Q: What does r²SCAN+rVV10 give for Au1 Sb1 Sr1 (#194)?
A: The volume is 27.7 Å³/atom.
Experimentally, Au1 Sb1 Sr1 (P63/mmc) has a volume of 27.40 Å³/atom (diffraction).

Task: estimate the r2SCAN meta-GGA result for Al1 Mg3 Y3 Zn2 (#189).
Answer: average Bader charge of Y 1.47 e, average Bader charge of Mg 1.27 e, average Bader charge of Zn -2.49 e and average Bader charge of Al -3.25 e

Task: estimate the r2SCAN meta-GGA result for a neutral silicon interstitial (Si(i)) in C1 Si5 (#10) (calculated in a cell of 24 atoms).
Answer: density of states within about 0.4 eV of the Fermi energy 0.125 states/eV per atom

Q: What does r2SCAN meta-GGA give for the (0001) surface of Bi1 In5 (#155) (3 In termination above In and, on the other side, In termination above Bi)?
A: The mean surface energy γ is 0.29 J/m2 and the half the trace of the mean surface stress tensor (tensile positive) is 0.8 N/m.

Task: estimate the r²SCAN+rVV10 result for NH4Li(H2PO4)2 (P21/c).
Answer: electric field gradient (EFG) Vzz at lithium nuclei 0.096 ×10²¹ V/m², quadrupole asymmetry parameter for lithium 0.11, Li NQCC (absolute value) 0.093 MHz, Li NQR frequency ν_NQR (highest line) 0.046 MHz, electric field gradient (EFG) Vzz at nitrogen nuclei -0.62 ×10²¹ V/m² and quadrupole asymmetry parameter for nitrogen 0.06

Q: What does r2SCAN meta-GGA give for MgRuCuZn (Pmmm)?
A: The average Bader charge of Mg is 1.58 e, the average Bader charge of Ru is -1.06 e, the average Bader charge of Cu is -0.49 e and the average Bader charge of Zn is -0.03 e.

Q: What does r²SCAN+rVV10 give for Be1 Ge1 Rb2 Se4 (#70)?
A: The Rb 4p electron count per atom (filled states) is 6.0, the centroid of the occupied Rb 4p PDOS (E_VBM = 0) is -10.76 eV, the Ge 4s electron count per atom (filled states) is 1.2, the centroid of the occupied Ge 4s PDOS (E_VBM = 0) is -9.29 eV, the Ge 4p electron count per atom (filled states) is 2.2 and the Se 4p electron count per atom (filled states) is 4.7.

Q: What does r²SCAN+rVV10 with HSE06 band edges give for Mg on Hg's site in MgHg2S3 (Cmc21) (in the growth that favours it most)?
A: The ΔEf(q = +2) with the Fermi energy at the VBM is 0.57 eV and the ΔEf(q = 0) with the Fermi energy at the VBM is -0.03 eV.

Q: What does r²SCAN+rVV10 give for Bi4 Br2 Ir1 (#12)?
A: The Br 4p electron count per atom (filled states) is 5.4 and the EF-referenced center of mass of the occupied Br 4p partial DOS is -3.97 eV.

Q: What does r2SCAN meta-GGA give for Cs2 F6 K1 Lu1 (#87)?
A: The me* in the ab plane is 0.47 m_e and the effective mass of electrons along the crystallographic c axis is 0.49 m_e.

Task: estimate the r²SCAN+U result for Ba1 O14 P4 V2 (#15).
Answer: electron effective mass along a 31 m_e and electron m* (∥ b) 32 m_e

Q: What does r2SCAN meta-GGA give for Cr1 Se4 Ti1 V1 (#1)?
A: The density of states within about 0.4 eV of the Fermi energy is 0.397 states/eV per atom, the spin polarization near the Fermi level is 78.88 % and the highest spin magnetic moment among all atomic sites is 3.230 μB.

Task: estimate the r²SCAN+rVV10 with HSE06 band edges result for a missing silver atom (VAg) in chalcopyrite AgGaTe2 (growth conditions giving the lowest defect formation energy).
Answer: defect formation energy at mid-gap -0.13 eV

Task: estimate the r2SCAN meta-GGA result for Sc2CuZn (P4/mmm).
Answer: E_f -0.34 eV atom⁻¹

Q: What does r2SCAN meta-GGA give for Ag1 Ga2 Sn2 (#127)?
A: The ε2 at 3 eV excluding the intraband (Drude) term is 9.8 and the ε2 at 5 eV excluding the intraband (Drude) term is 2.6.

Task: estimate the r2SCAN meta-GGA result for the (211) surface of La3Sc5O12 (Ia-3d).
Answer: surface energy 1.46 J/m2

Task: estimate the r²SCAN+rVV10 result for As1 Sc3 Te3 (#176).
Answer: solar-weighted absorptance of an optically thick sample 65 %, visible light transmittance of a 10 nm film 37 %, width of the hyperbolic region 0.00 eV and interband ε2 averaged over 800–2500 nm 4.6

Q: What does r2SCAN meta-GGA give for the vacancy-fluorine pair (VSn–FO) in rutile SnO2 (#136) (remark: F_O–v_Sn can rearrange into a lower defect; v_Sn(-4) may not be converged; v_Sn can rearrange into a lower defect)?
A: The Eb (energy released on pairing) for F(O)^{•} + V(Sn)′′′′ → (F(O)-V(Sn))′′′ is 2.77 eV.

Task: estimate the DFT (PBEsol) result for Cs1 Rb1 S4 Sc2 (#187).
Answer: softest optical mode frequency at q = 0 (negative if unstable) 56.11 1/cm, mean electronic dielectric constant ε∞ 6.008, zero-frequency electronic refractive index (directional average) 2.451 and double refraction (ne − no) -0.284

Q: What does r2SCAN meta-GGA give for Ca1 Ge2 La1 Pd1 (#12)?
A: The partial DOS of Ca 3d states at EF per eV and Ca atom is 0.24, the partial DOS of La 5d states at EF per eV and La atom is 0.57, the partial DOS of La 4f states at EF per eV and La atom is 0.081, the partial DOS of Pd 4d states at EF per eV and Pd atom is 0.27, the partial DOS of Ge 4s states at EF per eV and Ge atom is 0.011 and the partial DOS of Ge 4p states at EF per eV and Ge atom is 0.50.

Task: estimate the r2SCAN meta-GGA result for Li6PO5F (F-43m).
Answer: softest optical mode frequency at q = 0 (negative if unstable) -200.3 1/cm, mean electronic dielectric constant ε∞ 2.328, zero-frequency electronic refractive index (directional average) 1.526 and double refraction (ne − no) 0.000

Q: What does HSE06 hybrid DFT give for the (0 1 0) surface of As4 Si2 Sr3 (#15) (Sr termination above SrAs2, from the bulk band edges)?
A: The surface ionization energy is 4.03 eV.

Q: What does r²SCAN+rVV10 give for glassy 15.6Nb2O5·84.4TeO2 (remark: a learned potential made the glass)?
A: The specific heat capacity in the harmonic approximation at 100 K is 0.186 J g⁻¹ K⁻¹, the specific heat capacity in the harmonic approximation at 150 K is 0.263 J g⁻¹ K⁻¹, the specific heat capacity in the harmonic approximation at 200 K is 0.321 J g⁻¹ K⁻¹, the specific heat capacity in the harmonic approximation at 250 K is 0.364 J g⁻¹ K⁻¹, the specific heat capacity in the harmonic approximation at 300 K is 0.395 J g⁻¹ K⁻¹ and the specific heat capacity in the harmonic approximation at 400 K is 0.436 J g⁻¹ K⁻¹.

Q: What does r2SCAN meta-GGA give for Ta3Si2 (P4/mbm)?
A: The unscreened Drude plasma frequency ħω_p is 4.22 eV, the lowest of the three principal unscreened plasma energies is 2.99 eV, the lowest plasmon energy ħω_pl is 21.29 eV, the −Re(ε)/Im(ε) at a wavelength of 633 nm is 0.02, the solar-weighted absorptance of an optically thick sample is 42 % and the visible light transmittance of a 10 nm film is 22 %.

Task: estimate the r²SCAN+rVV10 result for As1 In3 Se3 (#8).
Answer: convex hull distance ΔE_hull 18 meV per atom, E_coh 3.30 eV atom⁻¹ and volumetric mass density 5.33 g cm⁻³

Task: estimate the r2SCAN meta-GGA result for TaFe2B4 (Immm).
Answer: magnitude of the Fe spin magnetic moment with spin-orbit coupling 1.95 μB

Task: estimate the r²SCAN shifted to the HSE06 gap result for 4H-ZnS (P63mc).
Answer: long-wavelength refractive index 2.28, ε∞ 5.20, RI at 589 nm 2.37, double refraction at long wavelengths 0.009, birefringence (λ = 589 nm) 0.010 and Abbe number 20
Experiment gives ZnS (phase not stated) a refractive index of 2.36 (at 600 nm) and an electronic permittivity of 5.07 (300 K). Experiment gives ZnS (wurtzite, P63mc) a size of the birefringence of 0.02.

Q: What does r²SCAN with HSE06 band edges give for Cr on Mg's site in Li4Ca2MgSi2N6 (C2/m) (remark: further charges may be stable)?
A: The (0/-) level relative to the valence band maximum is 4.37 eV and the (0/-) level's depth below the conduction band minimum is 0.22 eV.

Task: estimate the vdW-DF2 result for C34H44 (#2) (pressure: 3 GPa).
Answer: computed band gap Eg 1.32 eV

Task: estimate the r²SCAN + spin-orbit coupling result for Ag2 Hg1 Se4 Sn1 (#31) (remark: The undoped crystal's own electrons and holes change the coefficient by 10 μV/K or more up to 10¹⁹ per cm³ at 300 K, up to 10²⁰ at 600 K and up to 10²⁰ at 900 K, and the second set's often at heavier doping and lower temperature too. Those values, of which some even have their sign reversed, hang on the gap, and on giving electrons and holes the same relaxation time. r2SCAN usually makes a gap too narrow. HSE06 gives these bands a gap of 0.41 eV).
Answer: σc/τ (undoped, 300 K) 0.50 ×10¹⁸ per Ω m s, σc/τ (undoped, 600 K) 1.5 ×10¹⁸ per Ω m s and σc/τ (undoped, 900 K) 2.7 ×10¹⁸ per Ω m s

Task: estimate the r2SCAN meta-GGA result for Al1 N3 Si1 Sr1 (#4).
Answer: energy offset between the first and second valence bands 0.61 eV

Q: What does HSE06 hybrid DFT give for the copper aluminum diselenide (103)/silver aluminum sulfide (103) interface, lattice match 2 (remark: not checked against measurements)?
A: The valence band discontinuity ΔEv (positive if higher in the film) is 1.08 eV and the conduction band discontinuity ΔEc (positive if higher in the film) is 0.20 eV.